TiMoZn6 [No. 123] | r2SCAN meta-GGA | lightness (L*) 72 | redness (a*) -2 | b* value -2 | C* (CIELAB color) 3
Cs2KGaAs2 [No. 72] | r²SCAN + spin-orbit coupling | valence-band spin splitting 0.00 meV | k-linear spin-splitting coefficient of the valence band 0.00 eV Å | spin-orbit-induced spin splitting in the conduction band 0.00 meV | CB spin-splitting coefficient α 0.00 eV Å
AgPuBr4 [No. 12] | r²SCAN+rVV10 | absolute local spin moment on Pu including SOC 4.61 μ_B
x-Ca2SiO4, CB electrons | r²SCAN + spin-orbit coupling | (S²σ/τ)_max at room temperature 3.0 ×10¹⁰ W/(m K² s) | (S²σ/τ)_max at T = 600 K 8.2 ×10¹⁰ W/(m K² s) | (S²σ/τ)_max at T = 900 K 15 ×10¹⁰ W/(m K² s)
Sc2ZrN3 [No. 164], spin-orbit: if heavy | r²SCAN with the coupling to phonons | r2SCAN electronic specific heat coefficient γ, including any spin-orbit correction 3.17 mJ/(mol K²)
AlAsO4 [No. 65], (010) face | r2SCAN meta-GGA | surface energy σ 0.7 J/m^2
NdNiAl2 [No. 63], ε_[001] = +2%, uniaxial | GGA-PBEsol (remark: doubtful: the cells may be in different spin or electronic states, so their differences needn't come from the stated change) | strain averaged over the two transverse directions -0.621 %
YPdAuZn [No. 160] | r2SCAN meta-GGA | unscreened Drude ħω_p 5.94 eV | lowest of the three principal unscreened plasma energies 4.17 eV | energy of the lowest-lying plasmon 12.12 eV | −ε′/ε″ (633 nm) 0.76 | solar absorptance of an opaque sample 32 % | luminous transmittance T_lum for a 10 nm thin film 41 %
SrPdSn6 [No. 38] | r2SCAN meta-GGA | ω_p 4.86 eV | square root of the mean-square Fermi velocity 7.49 ×10⁵ m/s | ρλ 16.5 ×10⁻¹⁶ Ω m² | lowest Drude plasma frequency 3.90 eV | maximum plasma frequency 5.62 eV | ρ × λ (best axis) 12.9 ×10⁻¹⁶ Ω m²
KSn2I5 [I4/mcm] | HSE06 hybrid DFT | computed band gap 2.0 eV
LaHfN2 [No. 166] | r2SCAN meta-GGA | compression modulus 195 GPa
BaSi7N10 [Pc], electrons | HSE06 + spin-orbit coupling | (S²σ/τ)_max at room temperature 4.3 ×10¹⁰ W/(m K² s) | (S²σ/τ)_max at T = 600 K 10 ×10¹⁰ W/(m K² s) | (S²σ/τ)_max at T = 900 K 16 ×10¹⁰ W/(m K² s)
Ba2Nb5O9 [No. 123] | r2SCAN meta-GGA (remark: may be too low, without LO-TO splitting) | maximum phonon frequency 674 cm⁻¹
TaV3C2As2 [P3m1] | r2SCAN meta-GGA | Im ε_inter at ħω = 0.5 eV 38 | Im ε_inter at ħω = 0.75 eV 49 | Im ε_inter at ħω = 1 eV 47 | Im ε_inter at ħω = 1.25 eV 34 | Im ε_inter at ħω = 1.5 eV 29 | Im ε_inter at ħω = 2 eV 20
ScMgIr [P-62m] | r2SCAN meta-GGA | Im ε_inter at ħω = 0.5 eV 34 | Im ε_inter at ħω = 0.75 eV 46 | Im ε_inter at ħω = 1 eV 40 | Im ε_inter at ħω = 1.25 eV 49 | Im ε_inter at ħω = 1.5 eV 32 | Im ε_inter at ħω = 2 eV 22
hexagonal TaB2, (0001) face, top layer Ta, then 2 B and, on the other side, top layer 2 B, then Ta | r2SCAN meta-GGA | surface energy γ̄ (mean of top and bottom surfaces) 2.60 J/m^2 | mean direction-averaged surface stress (tensile positive) 1.9 N/m
La3AlTiS7 [P63] | r²SCAN + spin-orbit coupling | MAE density 0.068 MJ/m³ | MCA energy 0.12 meV per magnetic atom | spin magnetization 0.08 T
Li3NbO4 [No. 217] | r2SCAN meta-GGA | average volume per atom 9 A^3/atom [experimental value: volume 9.30 Å³/atom (295 K, diffraction)]
RaSrLaBiO6 [No. 2] | r2SCAN meta-GGA | enthalpy of formation -2.5 eV atom⁻¹
KCN [Pmmn], +4.5% shear strain between [001] and [100] | HSE06+BSE | binding energy of the lowest Q = 0 exciton 3.238 eV | photon energy of the first optically allowed exciton resonance 3.869 eV | index of refraction at 589 nm (excitons included) 1.554 [experimental value: unstrained KCN (Fm-3m): refractive index 1.41 (single crystal, at 589 nm, 298 K)]
Y3Al3Si [No. 44] | r2SCAN meta-GGA | shear modulus of elasticity 49.4 GPa | Young's modulus 121 GPa | Poisson's ratio ν 0.22 | mass per unit volume 3.85 g/cm³ | incompressibility K 70.4 GPa | elastic anisotropy (universal index) 0.68
C6H10Cu4I4N8S2 [No. 2] | r²SCAN+rVV10 | shear modulus of elasticity 8.5 GPa | Young's modulus 21.8 GPa | Poisson's ratio ν 0.29 | mass per unit volume 3.47 g/cm³ | incompressibility K 15.7 GPa | elastic anisotropy (universal index) 2.4
ZrGaSe [P4/nmm] | GGA-PBEsol | phonon-limited basal-plane resistivity at room temperature 20.74 uOhm cm | phonon-limited electrical resistivity ρ_c at room temperature 93.06 uOhm cm | electron-phonon coupling strength λ 0.474 | conduction-electron mean free path at room temperature 6.060 nm
HfTiSe3 [No. 163] | r²SCAN+rVV10 | computed band gap 0.0 eV